DFT results

Within r2SCAN, Ti$_6$O (#162) (uniaxial [11$\bar{2}$0] strain of +1%) is found to have a density of states within about 0.2 eV of the Fermi level of 0.691 states/eV per atom, an energy relative to the unstrained cell of 0.746 meV/atom and a uniaxial stress, positive in tension of 1.587 GPa. Within r²SCAN+U, BaCoSiO4 (P63) is found to have a formation energy of -2.7 eV per atom. The (100) surface of Na4OI2 (I4/mmm) (9.3 Å film) was studied in r2SCAN, where its surface energy equals 0.3 J/m². vacancy-ordered double perovskite Cs$_2$ZrCl$_6$(111)/rhombohedral Bi$_2$Te$_3$(0001) was studied in r²SCAN+rVV10 with HSE06 band edges, where its valence offset (film less substrate) equals -2.55 eV and its conduction offset (film less substrate) equals 2.11 eV. CoRh$_2$As (#139) was studied in PBEsol+DMFT, where its largest lasting moment of a d shell in the paramagnet equals 1.240 μB, its largest instantaneous moment of a d shell equals 1.732 μB and its mass enhancement of the quasiparticles equals 2.801. Within r2SCAN, ordered Ta$_{0.75}$Nb$_{0.25}$Pd$_2$ (#12) is found to have a density of 13.23 g/cm³, a mean distance to the nearest neighbour of 2.770 Å, a lattice constant a of 9.432 Å, a lattice constant b of 8.434 Å, a lattice constant c of 4.807 Å and a β of the conventional cell of 102.6 °. Within r2SCAN, Rh$_4$Sr$_2$Ge$_3$Sb (#115) is found to have a resistivity times mean free path along worst axis of 60.1 ×10⁻¹⁶ Ω m². Within r2SCAN, V$_2$TlTeO$_8$ (#12) is found to have a magnetic moment of 0.0 μB per atom. Within r²SCAN+rVV10, In$_2$Ag$_2$Te$_3$S (110) (#5) (Ag-terminated, with Te beneath, from the bulk band edges) is found to have a surface ionization energy of 5.3 eV. In$_5$NiPd$_6$ (001) (#71) (t$_{film}$ = 12.9 Å) was studied in HSE06, where its density of states within about 0.2 eV of the Fermi level equals 0.380 states/eV per atom. Within HSE06, AlCuCOCl$_4$ (010) (#2) (terminated by half a plane of Cl, with O beneath, from the bulk band edges) is found to have a surface ionization energy of 8.1 eV. Pu$_3$SrTl$_2$O$_{12}$ (#2) was studied in r²SCAN+U, where its calculated least direct gap equals 1.54 eV and its calculated band gap with spin-orbit coupling equals 1.01 eV. Within PBEsol, Mn$_2$SnSeS$_2$ (#12) (remark: not the ground state) is found to have a density of 5.912 g/cm³, a mean distance to the nearest neighbour of 2.370 Å, a lattice constant a of 11.59 Å, a lattice constant b of 6.600 Å, a lattice constant c of 5.461 Å and a β of the conventional cell of 90.81 °. Within rev-vdW-DF2, SnGeS$_2$Se$_2$ (#8) ((100)-plane biaxial strain: +2%) (remark: doubtful: the gap is so narrow that the bands may be inverted) is found to have an electron effective mass of 0.30 electron masses. HfSc$_2$Se$_4$ (#65) was studied in r2SCAN, where its colour CIELAB (L*) equals 49, its colour CIELAB (a*) equals -8, its colour CIELAB (b*) equals -18 and its colour CIELAB (C*) equals 19. Within r²SCAN+rVV10, the single-layer α-In$_2$Se$_3$ (octahedral In down)/TaN(100) interface (remark: the sheet didn't stay whole) is found to have a spacing of 2.55 Å, a work function of the contact of 3.14 eV and a change of vacuum level on adding the sheet of 1.20 eV. MgTa2O6 (Pnma) was studied in HSEsol, where its volume equals 11 Å³ per atom. In experiments on MgTa2O6 (P42/mnm), the volume is 11.38 Å³/atom (diffraction). TlCsCO$_3$ (#12) was studied in r2SCAN, where its formation energy equals -1.6 eV per atom. Mobile electrons in LaKO$_2$ (#166) was studied in r²SCAN+SOC, where its highest power factor over relaxation time (300 K) equals 13 ×10¹⁰ W/(m K² s), its highest power factor over relaxation time (600 K) equals 35 ×10¹⁰ W/(m K² s) and its highest power factor over relaxation time (900 K) equals 62 ×10¹⁰ W/(m K² s). ZnPbTe$_2$ (#160) ((0001)-plane biaxial strain: -1%) was studied in r²SCAN+D3(BJ) (remark: without LO-TO splitting), where its highest zone-center phonon equals 214 cm⁻¹. PdSe$_6$Br$_2$ (#2) was studied in r²SCAN+SOC (remark: The undoped crystal's own electrons and holes change the coefficient by 10 μV/K or more up to 10¹⁹ per cm³ at 900 K, and the second set's often at heavier doping and lower temperature too. Those values hang on the gap, and on giving electrons and holes the same relaxation time. r2SCAN usually makes a gap too narrow. HSE06 gives these bands a gap of 1.60 eV), where its undoped Seebeck coefficient with scattering by density of states (600 K) equals 263 μV/K and its undoped Seebeck coefficient with scattering by density of states (900 K) equals 102 μV/K. Mo2RuAl (Immm) was studied in r2SCAN, where its wavelength (dip in reflectance) equals 390 nm and its reflectance (dip in reflectance) equals 55 %. Within r2SCAN, TaCu$_2$NaS$_4$ (#40) is found to have a nearest neighbours (Ta–S) of 2.27 Å, a nearest neighbours (Cu–S) of 2.31 Å and a nearest neighbours (Na–S) of 2.82 Å. Within HSE06+SOC, mobile electrons in Zn$_3$GeF$_8$ (#8) is found to have a Seebeck coefficient at 300 K (doping 1e+18 per cm³) of -577 μV/K, a Seebeck coefficient at 300 K (doping 1e+19 per cm³) of -381 μV/K, a Seebeck coefficient at 300 K (doping 1e+20 per cm³) of -203 μV/K and a Seebeck coefficient at 300 K (doping 1e+21 per cm³) of -65 μV/K.